First-principles data

Formula & Symmetry & System & Method & Remark & Result & experiment \\
\hline
Si$_{0.94}$Ge$_{0.06}$O$_2$ glass & - & - & r²SCAN+rVV10 & a learned potential made the glass; the cells have voids & harmonic heat capacity (500 K) 0.933 J/(g K); harmonic heat capacity (600 K) 0.995 J/(g K) & - \\
Tl$_3$SrMn$_2$Cl$_9$ & No. 164 & - & r²SCAN+U+rVV10 & - & energy above hull 58 meV/atom; density 4.44 g/cm³; formation energy with spin-orbit coupling -1.618 eV/atom & - \\
LaRuIrP$_2$ & No. 129 & - & r²SCAN & - & formation energy -1.16 eV per atom & - \\
Mg$_2$Sc$_3$CrS$_8$ & No. 166 & - & r²SCAN shifted to the HSE06 gap & - & refractive index at long wavelengths 2.43; electronic permittivity 5.92; refractive index at 589 nm 2.61; birefringence at long wavelengths 0.020; birefringence at 589 nm 0.027; Abbe number 8.8 & - \\
GaNbSbO5 & C2/c & - & r²SCAN+rVV10 & - & formation energy -2.22 eV per atom & - \\
tetragonal double perovskite Sr2CdWO6 & I4/m & - & HSE06 & - & assured density-of-states mass of the electrons in HSE06 4.48 mₑ; least vertical distance from the electrons' band to the next, near its edge, in HSE06, up to 5 eV 0.22 eV & - \\
CdBeS$_2$ & No. 115 & p-type transport & HSE06 + spin-orbit coupling & - & Seebeck coefficient at 600 K (doping 1e+18 per cm³) 641 μV/K; Seebeck coefficient at 600 K (doping 1e+19 per cm³) 444 μV/K; Seebeck coefficient at 600 K (doping 1e+20 per cm³) 252 μV/K; Seebeck coefficient at 600 K (doping 1e+21 per cm³) 99 μV/K & - \\
PbIBr & No. 62 & - & r²SCAN+rVV10 & - & electron density of states mass 1.9 m_e; effective density of conduction states at 300 K 6.4e+19 per cm³; distance to the next conduction band 0.00 eV; hole mass 0.76 m_e; hole density of states mass 1.3 m_e; effective density of valence states at 300 K 3.6e+19 per cm³ & - \\
junction between KTaO$_3$ and AgNbO$_3$, (001) orientation, at the in-plane lattice constant of AgNbO$_3$ & - & - & a dielectric-dependent hybrid + spin-orbit coupling & - & hole barrier from the first layer into the second -0.993 eV; theoretical first layer's gap 3.830 eV; theoretical second layer's gap 2.263 eV & - \\
MgO & No. 160 & - & r²SCAN & - & lowest optical phonon at the zone centre (negative if imaginary) 121.6 cm⁻¹ & - \\
CrTiVSe$_4$ & No. 8 & 600 K & r²SCAN & - & frequency below which heat is carried in 100 nm grains (50%) 69 cm-1; frequency below which heat is carried in 100 nm grains (90%) 141 cm-1 & - \\
TiPtAu2 & Cmcm & - & PBEsol & - & lowest optical phonon at the zone centre (negative if imaginary) 41.77 cm⁻¹; electron-phonon coupling constant λ 0.337; electrons' mean free path at 300 K 5.019 nm & - \\
half-Heusler MgPdSb & No. 216 & - & r²SCAN & - & interband ε2 (3 eV) 6.2; interband ε2 (5 eV) 7.3 & - \\
Co3GaAlIn2 & C2/m & - & SevenNet-l3i5 (machine-learned potential) & - & shear modulus (Hill average) 45.71 GPa; Young's modulus (Hill average) 123.0 GPa; highest zone-centre vibration of the computed cell 310.2 cm⁻¹; energy of mixing from Co3GaAl3 and Co3GaIn3 in the R-3m structure 29.55 meV/atom; Poisson's ratio (Hill average) 0.346; longitudinal speed of sound in a polycrystal 4.979 km/s & - \\
CsRbH2Cl4 & I422 & - & r²SCAN & - & volume 28.4 Å³ per atom & - \\
Pd(111)/orthorhombic perovskite-type YAlO$_3$(100) & - & - & r²SCAN+rVV10 & this method failed a lab check: a work of adhesion's change between two substrates & work of separation 1.43 J/m²; work of adhesion (at most twice the metal's surface energy) 1.43 J/m²; contact angle 104 degrees & - \\
CdSbSe$_2$Cl & No. 62 & - & HSE06 & - & theoretical least direct gap 2.10 eV & - \\
Na$_2$Ni$_2$O$_5$ & No. 1 & - & r²SCAN+U & - & energy above hull 67 meV/atom; density 4.21 g/cm³ & - \\
MnFe$_3$ & No. 223 & - & r²SCAN & - & unscreened plasma energy of free electrons 2.91 eV; lowest plasmon 11.43 eV; plasmonic quality −ε1/ε2 at 633 nm 0.22; sunlight absorbed by an opaque piece 40 %; daylight through a 10 nm film 20 %; mean interband ε2 from 800 to 2500 nm 40 & - \\
LaPSe & No. 62 & neutral phosphorus vacancy (VP), 24 atoms per supercell & r²SCAN+D3(BJ) & - & net spin moment of the cell 1 μB; largest spin moment on one atom 0.129 μB & - \\
LiBaPO$_4$ & No. 159 & - & r²SCAN & - & rms displacement along one axis at 0 K (Li) 0.077 Å; rms displacement along one axis at 0 K (Ba) 0.038 Å; rms displacement along one axis at 0 K (P) 0.042 Å; rms displacement along one axis at 0 K (O) 0.065 Å & - \\
wurtzite-derived MgGeN$_2$ & - & - & r²SCAN & - & band edge's slope at 300 K (conduction edge at a fixed lattice) -0.21 meV/K; band edge's zero point shift (conduction edge at a fixed lattice) -122 meV; band edge's shift at 300 K (conduction edge at a fixed lattice) -154 meV & - \\
La$_2$InSbO$_7$ & No. 74 & - & r²SCAN & - & gap slope with pressure 41.8 meV/GPa; theoretical gap slope with log volume -6.86 eV; theoretical least direct gap slope with log volume -6.86 eV; hydrostatic bulk modulus 164 GPa & - \\
La$_3$Co$_2$Ga$_2$ & No. 71 & - & r²SCAN & - & electrons per atom (filled shells, Ga 4s) 1.2; band centre from the Fermi level (filled shells, Ga 4s) -6.24 eV; electrons per atom (filled shells, Ga 4p) 2.3; band centre from the Fermi level (filled shells, Ga 4p) -1.65 eV & - \\
C$_{12}$H$_{12}$O$_6$P$_2$ & No. 14 & - & r²SCAN & - & r2SCAN gap without the coupling 3.20 eV & - \\
Ti$_3$BBi & No. 63 & - & r²SCAN & - & reflectance (450 nm) 45 %; reflectance (550 nm) 50 %; reflectance (633 nm) 49 %; reflectance (650 nm) 49 % & - \\
V$_6$Ge$_5$ & No. 72 & - & r²SCAN & - & electrons per atom (filled shells, V 3d) 4.0; band centre from the Fermi level (filled shells, V 3d) -1.87 eV; electrons per atom (filled shells, Ge 4s) 1.4; band centre from the Fermi level (filled shells, Ge 4s) -9.40 eV; electrons per atom (filled shells, Ge 4p) 3.0; band centre from the Fermi level (filled shells, Ge 4p) -3.76 eV & - \\
inverse perovskite Lu$_3$InN & - & - & r²SCAN & - & volume 20.2 Å³ per atom & volume = 20.39 Å³/atom (diffraction) \\
AgGa3As2Se2 & P-4m2 & - & HSE06 + spin-orbit coupling & - & undoped conductivity over relaxation time (a, 600 K) 0.00070 ×10¹⁸ per Ω m s; undoped conductivity over relaxation time (a, 900 K) 0.025 ×10¹⁸ per Ω m s; undoped conductivity over relaxation time (c, 600 K) 0.00050 ×10¹⁸ per Ω m s; undoped conductivity over relaxation time (c, 900 K) 0.017 ×10¹⁸ per Ω m s & - \\
Ni3(O2)4 & R-3 & - & r²SCAN+U & - & elastic constant (C15) -3.3 GPa & - \\
crystalline PtRu on amorphous HfO2 with 4.5 O/nm² between them & - & - & r²SCAN with HSE06 band edges & a learned potential made the glass; doubtful & hole barrier 2.295 eV & - \\
TiIrAuZn & No. 99 & - & r²SCAN & - & interband ε2 (0.5 eV) 52; interband ε2 (0.75 eV) 43; interband ε2 (1 eV) 31; interband ε2 (1.25 eV) 36; interband ε2 (1.5 eV) 26; interband ε2 (2 eV) 22 & - \\